{"compound": "tetragonal Au₃NbTe₄", "space_group": "P4̄2m, No. 111", "method": "PBEsol+DMFT", "Sommerfeld parameter γ [mJ/(mol K²)]": 2.320}
{"compound": "rhombohedral VCo₂Pd", "space_group": "R3̄m, No. 166", "method": "DFT-r2SCAN", "energy above the hull (EAH) [meV per atom]": 85, "E_coh [eV per atom]": 4.63, "density of states at the Fermi level [per eV per atom]": 0.58, "unrenormalized Sommerfeld coefficient γ0 [mJ/(mol K²)]": 5.44, "ρ_calc [g/cm3]": 9.28}
{"compound": "hexagonal Ta₃InB₂", "space_group": "P6₃/mmc, No. 194", "method": "DFT-r2SCAN", "energy above the hull (EAH) [meV per atom]": 73, "E_coh [eV per atom]": 6.99, "density of states at the Fermi level [per eV per atom]": 0.31, "unrenormalized Sommerfeld coefficient γ0 [mJ/(mol K²)]": 4.44, "ρ_calc [g/cm3]": 12.57, "DFT+SOC formation energy [eV per atom]": -0.553}
{"compound": "monoclinic La₆InBi₂Te₃", "space_group": "C2/m, No. 12", "method": "r²SCAN+rVV10", "energy above the hull (EAH) [meV per atom]": 31, "E_coh [eV per atom]": 4.84, "density of states at the Fermi level [per eV per atom]": 0.37, "unrenormalized Sommerfeld coefficient γ0 [mJ/(mol K²)]": 10.4, "ρ_calc [g/cm3]": 6.90, "DFT+SOC formation energy [eV per atom]": -1.448}
{"compound": "orthorhombic MgPt₂", "space_group": "Cmcm, No. 63", "method": "DFT-r2SCAN", "energy above the hull (EAH) [meV per atom]": 52, "E_coh [eV per atom]": 5.03, "density of states at the Fermi level [per eV per atom]": 0.44, "unrenormalized Sommerfeld coefficient γ0 [mJ/(mol K²)]": 3.15, "ρ_calc [g/cm3]": 14.86, "DFT+SOC formation energy [eV per atom]": -0.638}
{"compound": "orthorhombic Ir₂Ni(001) slab", "space_group": "Pnma, No. 62", "system": "3.9 Å thick film", "method": "PBEsol+DMFT", "Sommerfeld parameter γ [mJ/(mol K²)]": 37.74}
{"compound": "tetragonal Pd₂NiIn", "space_group": "P4/mmm, No. 123", "system": "same cell size and shape as Pd₂AuIn", "method": "PBEsol+DMFT", "Sommerfeld parameter γ [mJ/(mol K²)]": 111.00}
{"compound": "cubic CrTeS", "space_group": "F4̄3m, No. 216", "method": "DFT-r2SCAN", "vibrational entropy at 50 K [J/(mol K)]": 16.2, "vibrational entropy at 100 K [J/(mol K)]": 39.3, "vibrational entropy at 200 K [J/(mol K)]": 76.8, "vibrational entropy at 298 K [J/(mol K)]": 103.2, "vibrational entropy at 600 K [J/(mol K)]": 153.0, "vibrational entropy at 1000 K [J/(mol K)]": 190.8}
{"compound": "tetragonal Cu₂PSe₄", "space_group": "I4̄2m, No. 121", "method": "DFT-r2SCAN", "energy above the hull (EAH) [meV per atom]": 0.0, "E_coh [eV per atom]": 3.22, "density of states at the Fermi level [per eV per atom]": 0.97, "unrenormalized Sommerfeld coefficient γ0 [mJ/(mol K²)]": 16.03, "ρ_calc [g/cm3]": 4.99}
{"compound": "tetragonal AgAlSe₂", "space_group": "P4₂/m, No. 84", "method": "DFT-PBEsol", "entropy at 298.15 K [J/(mol K)]": 163.68}
{"compound": "orthorhombic CrGeTe₄", "space_group": "Imma, No. 74", "method": "r²SCAN+rVV10", "energy above the hull (EAH) [meV per atom]": 106, "E_coh [eV per atom]": 3.12, "density of states at the Fermi level [per eV per atom]": 0.55, "unrenormalized Sommerfeld coefficient γ0 [mJ/(mol K²)]": 7.74, "ρ_calc [g/cm3]": 6.34, "DFT+SOC formation energy [eV per atom]": -0.153}
{"compound": "monoclinic Sc₂CuAs", "space_group": "P2₁/m, No. 11", "method": "DFT-r2SCAN", "energy above the hull (EAH) [meV per atom]": 90, "E_coh [eV per atom]": 4.55, "density of states at the Fermi level [per eV per atom]": 0.76, "unrenormalized Sommerfeld coefficient γ0 [mJ/(mol K²)]": 7.16, "ρ_calc [g/cm3]": 5.18}
{"compound": "C40 TiSi₂", "measured": "TiSi2 (face-centred orthorhombic, Fddd): Sommerfeld coefficient = 3.36 mJ/(mol K²) (single crystal, low-temperature heat capacity)", "method": "PBEsol+DMFT", "Sommerfeld parameter γ [mJ/(mol K²)]": 3.159}
{"compound": "Mg2SnSiP4", "space_group": "I-4", "method": "DFT-r2SCAN", "heat capacity Cv at 50 K [J/(mol K)]": 33.6, "heat capacity Cv at 100 K [J/(mol K)]": 82.4, "heat capacity Cv at 200 K [J/(mol K)]": 145.6, "heat capacity Cv at 298 K [J/(mol K)]": 171.2, "heat capacity Cv at 600 K [J/(mol K)]": 192.0, "heat capacity Cv at 1000 K [J/(mol K)]": 196.8}
{"compound": "rhombohedral PtNi₃Se₆", "space_group": "R3, No. 146", "method": "PBEsol+DMFT", "Sommerfeld parameter γ [mJ/(mol K²)]": 11.85}
{"compound": "monoclinic Ta₂Nb₂V₂AsP₅", "space_group": "Cm, No. 8", "method": "PBEsol+DMFT", "Sommerfeld parameter γ [mJ/(mol K²)]": 3.26}
{"compound": "W2Co5Ir", "space_group": "Amm2", "method": "DFT-r2SCAN", "energy above the hull (EAH) [meV per atom]": 85, "E_coh [eV per atom]": 5.83, "density of states at the Fermi level [per eV per atom]": 0.55, "unrenormalized Sommerfeld coefficient γ0 [mJ/(mol K²)]": 10.32, "ρ_calc [g/cm3]": 14.65, "DFT+SOC formation energy [eV per atom]": 0.013}
{"compound": "cubic CrGa₄", "space_group": "Im3̄m, No. 229", "method": "PBEsol+DMFT", "Sommerfeld parameter γ [mJ/(mol K²)]": 1.240}
{"compound": "tetragonal Hf₂TiVN", "space_group": "P4/mmm, No. 123", "method": "PBEsol+DMFT", "Sommerfeld parameter γ [mJ/(mol K²)]": 17.000}
{"compound": "hexagonal CaRh₂Ga", "space_group": "P6₃/mmc, No. 194", "method": "DFT-r2SCAN", "energy above the hull (EAH) [meV per atom]": 0.0, "E_coh [eV per atom]": 4.63, "density of states at the Fermi level [per eV per atom]": 0.46, "unrenormalized Sommerfeld coefficient γ0 [mJ/(mol K²)]": 4.36, "ρ_calc [g/cm3]": 7.55}
{"compound": "Ag2BiGeSe4", "space_group": "Pmn21", "method": "r²SCAN+rVV10", "energy above the hull (EAH) [meV per atom]": 123, "E_coh [eV per atom]": 3.13, "density of states at the Fermi level [per eV per atom]": 0.23, "unrenormalized Sommerfeld coefficient γ0 [mJ/(mol K²)]": 4.32, "ρ_calc [g/cm3]": 6.64, "DFT+SOC formation energy [eV per atom]": -0.161}
{"compound": "GeO2", "space_group": "P21/c", "measured": "GeO2 (phase not stated): heat capacity = 12.45 cal/(mol K) (298 K)", "method": "a learned potential, quasi-harmonic to first order, at constant pressure, without any electrons' part, on a structure that the potential relaxed and DFT didn't", "constant-pressure heat capacity at 300 K from a machine-learning potential [J/(mol K)]": 49.8}
{"compound": "MgTe", "space_group": "R3m", "measured": "MgTe (hexagonal, P63mc): standard entropy = 74.5 J/(mol K) (298 K)", "method": "r²SCAN+rVV10", "vibrational entropy at 50 K [J/(mol K)]": 14.2, "vibrational entropy at 100 K [J/(mol K)]": 31.6, "vibrational entropy at 200 K [J/(mol K)]": 58.2, "vibrational entropy at 298 K [J/(mol K)]": 76.2, "vibrational entropy at 600 K [J/(mol K)]": 110.0, "vibrational entropy at 1000 K [J/(mol K)]": 135.2}
{"compound": "orthorhombic CuAu", "space_group": "Pmma, No. 51", "measured": "CuAu (P4/mmm): formation enthalpy = -18 kJ/mol; CuAu (tetra-auricupride, P4/mmm): density = 15.03 g/cm³", "method": "DFT-r2SCAN", "energy above the hull (EAH) [meV per atom]": 0.0, "E_coh [eV per atom]": 3.71, "density of states at the Fermi level [per eV per atom]": 0.30, "unrenormalized Sommerfeld coefficient γ0 [mJ/(mol K²)]": 1.40, "ρ_calc [g/cm3]": 14.87, "DFT+SOC formation energy [eV per atom]": -0.065}
{"compound": "hexagonal Y₃Mg₃PtCuAu", "space_group": "P6̄, No. 174", "method": "DFT-r2SCAN", "energy above the hull (EAH) [meV per atom]": 0.0, "E_coh [eV per atom]": 4.05, "density of states at the Fermi level [per eV per atom]": 0.76, "unrenormalized Sommerfeld coefficient γ0 [mJ/(mol K²)]": 16.11, "ρ_calc [g/cm3]": 6.75, "DFT+SOC formation energy [eV per atom]": -0.670}
{"compound": "tetragonal Cr₃MnSn₂", "space_group": "P4mm, No. 99", "method": "PBEsol+DMFT", "Sommerfeld parameter γ [mJ/(mol K²)]": 30.672}
{"compound": "Sr2Pt2Al", "space_group": "Immm", "method": "DFT-r2SCAN", "energy above the hull (EAH) [meV per atom]": 28, "E_coh [eV per atom]": 4.65, "density of states at the Fermi level [per eV per atom]": 0.38, "unrenormalized Sommerfeld coefficient γ0 [mJ/(mol K²)]": 4.50, "ρ_calc [g/cm3]": 8.23, "DFT+SOC formation energy [eV per atom]": -0.915}
{"compound": "orthorhombic BaSr₂O₃", "space_group": "Immm, No. 71", "method": "DFT-r2SCAN", "vibrational entropy at 50 K [J/(mol K)]": 16.8, "vibrational entropy at 100 K [J/(mol K)]": 57.6, "vibrational entropy at 200 K [J/(mol K)]": 130.8, "vibrational entropy at 298 K [J/(mol K)]": 183.0, "vibrational entropy at 600 K [J/(mol K)]": 282.6, "vibrational entropy at 1000 K [J/(mol K)]": 358.2}
{"compound": "monoclinic Ba₃Mn₂V₄O₁₄F₂", "space_group": "C2/m, No. 12", "method": "r²SCAN+U", "vibrational entropy at 50 K [J/(mol K)]": 52, "vibrational entropy at 100 K [J/(mol K)]": 172, "vibrational entropy at 200 K [J/(mol K)]": 400, "vibrational entropy at 298 K [J/(mol K)]": 578, "vibrational entropy at 600 K [J/(mol K)]": 950, "vibrational entropy at 1000 K [J/(mol K)]": 1252}
{"compound": "orthorhombic UBN", "space_group": "Cmcm, No. 63", "measured": "density = 12.39 g/cm³ (orthorhombic, X-ray density from lattice parameters, X-ray diffraction)", "method": "DFT-r2SCAN", "energy above the hull (EAH) [meV per atom]": 0.0, "E_coh [eV per atom]": 6.70, "density of states at the Fermi level [per eV per atom]": 0.28, "unrenormalized Sommerfeld coefficient γ0 [mJ/(mol K²)]": 1.98, "ρ_calc [g/cm3]": 12.22, "DFT+SOC formation energy [eV per atom]": -1.244}
{"compound": "trigonal TaWCo₄", "space_group": "P3̄m1, No. 164", "method": "PBEsol+DMFT", "Sommerfeld parameter γ [mJ/(mol K²)]": 28.554}
{"compound": "tetragonal HfNiPtZn", "space_group": "I4̄m2, No. 119", "method": "DFT-r2SCAN", "energy above the hull (EAH) [meV per atom]": 52, "E_coh [eV per atom]": 5.24, "density of states at the Fermi level [per eV per atom]": 0.31, "unrenormalized Sommerfeld coefficient γ0 [mJ/(mol K²)]": 2.88, "ρ_calc [g/cm3]": 13.93, "DFT+SOC formation energy [eV per atom]": -0.691}